Calculated properties

NaBi(SO4)2 [C2/m, monoclinic]
functional: r²SCAN
calculated bandgap energy: 4.54 eV

Rb2NaAg2O4 [Cmcm, orthorhombic]
functional: r²SCAN
maximum local moment m_max: 0.37 μB
J_s: 0.00 T
E(lowest non-FM order) − E(FM): -29 meV per magnetic atom

sodium hexafluorophosphate [R-3, rhombohedral]
functional: r²SCAN
mass density: 3.07 g/cc
formation energy with respect to competing phases: 29 meV per atom
atomization energy per atom: 4.15 eV atom⁻¹
experiment: NaPF6 (Fm-3m): density 2.369 g/cm³ (298 K)

Cs4Cu2PdS6 [C2/m]
functional: r²SCAN
net magnetization: 0.00 Bohr magnetons per atom

InAl2P2As [P3m1]
functional: LDA
hole conductivity effective mass (directional harmonic mean): 0.222 m0

Nb2CoNiSn2 [P-4m2, tetragonal]
functional: r²SCAN
mass density: 8.52 g/cc
formation energy with respect to competing phases: 49 meV per atom
atomization energy per atom: 5.04 eV atom⁻¹
electronic DOS g(E_F): 0.63 per eV per atom

RuPdSi2 [P4/mmm, tetragonal]
functional: GGA-PBEsol
remark: without LO-TO splitting
highest Γ-point phonon frequency: 406 1/cm

CrVWO6 [P42nm]
functional: r2SCAN+U
net magnetization: 0.00 Bohr magnetons per atom

lithium tetrathioantimonate [Pmn21, orthorhombic]
functional: r²SCAN
electronic dielectric permittivity ε_el (r2SCAN meta-GGA): 4.12

ordered MoAs0.5P0.5 [P-6m2, hexagonal]
functional: r²SCAN
softest optical mode frequency at q = 0 (negative if unstable): 191.6 1/cm
basal-plane resistivity due to electron-phonon scattering at room temperature: 15.61 μΩ·cm
ρ_ph(300 K) along c: 10.60 μΩ·cm
λ_ep: 0.285
electronic MFP λ_e (T = 300 K): 8.942 nm

Sr2Sn [Fm-3m, cubic]
functional: r²SCAN
formation enthalpy: -0.74 eV atom⁻¹

Bi2SnTe4 [R-3m]
functional: r2SCAN+rVV10
G: 21 GPa
Young's modulus (Y): 52 GPa

CaSn2Ge2 [P-3m1, trigonal]
functional: PBE+D3(BJ)
mean density of states in a window of roughly ±0.2 eV centred on E_F: 0.281 states/eV per atom

TaS2 [R-3m], sheet, 5 layers
functional: optB88-vdW
remark: doubtful: it includes the strain energy of another functional's geometry
cleavage energy: 0.40 J/m2

ordered Mg0.5Hg0.5S [P-4m2, tetragonal]
functional: revPBE
calculated minimum direct band gap: 1.288 eV

cubic perovskite rubidium nickel trifluoride
functional: r2SCAN linear response, mean field
T_N^MFA (linear response): 357 K

TlErP2Se6 [P21, monoclinic]
functional: r2SCAN+rVV10
formation enthalpy: -0.75 eV atom⁻¹

body-centered tetragonal indium metal, under 2 GPa
functional: PW91
mean density of states in a window of roughly ±0.2 eV centred on E_F: 0.454 states/eV per atom
mean magnitude of the group velocity on the Fermi surface: 14.79 10⁵ m/s
polarization-averaged intraband plasma energy: 10.45 eV
in-plane Drude plasma frequency: 10.58 eV
c-axis Drude plasma frequency: 10.17 eV
bulk resistivity × MFP, directional mean: 7.168 10⁻¹⁶ Ω m²
experiment: In (I4/mmm) at ambient pressure: plasma energy 10.9 eV (unrestricted Drude plus two-Lorentz fit)

SrPt(CN)2 [R-3m, rhombohedral]
functional: r²SCAN
mass density: 4.44 g/cc
formation energy with respect to competing phases: 303 meV per atom
atomization energy per atom: 5.73 eV atom⁻¹

α-gallium mononitride, uniaxially strained by +1% along [1-100]
functional: GGA-PBE
softest optical mode frequency at q = 0 (negative if unstable): 137.2 1/cm
direction-averaged optical dielectric constant: 6.039
zero-frequency electronic refractive index (directional average): 2.457
experiment: unstrained GaN (P63mc): electronic permittivity 5.35; unstrained GaN (wurtzite, P63mc): refractive index 2.4 (at 555 nm, 300 K)

CaMn2Cl6 [Pnnm]
functional: r2SCAN+U
mass density: 2.75 g/cc
formation energy with respect to competing phases: 19 meV per atom

scandium oxyiodide [C2/m, monoclinic]
functional: r2SCAN+rVV10
static dielectric constant κ: 16.1

strontium bromoiodide [P4/nmm, tetragonal]
functional: PBE0
calculated bandgap energy: 5.41 eV
experiment: SrIBr (Pnma): optical gap 5.7 eV (78 K)

beta-magnesium molybdate
functional: DD-r2SCANH with spin-orbit coupling
energy by which the lowest direct gap exceeds the band gap with the DD-r2SCANH functional: 0.05 eV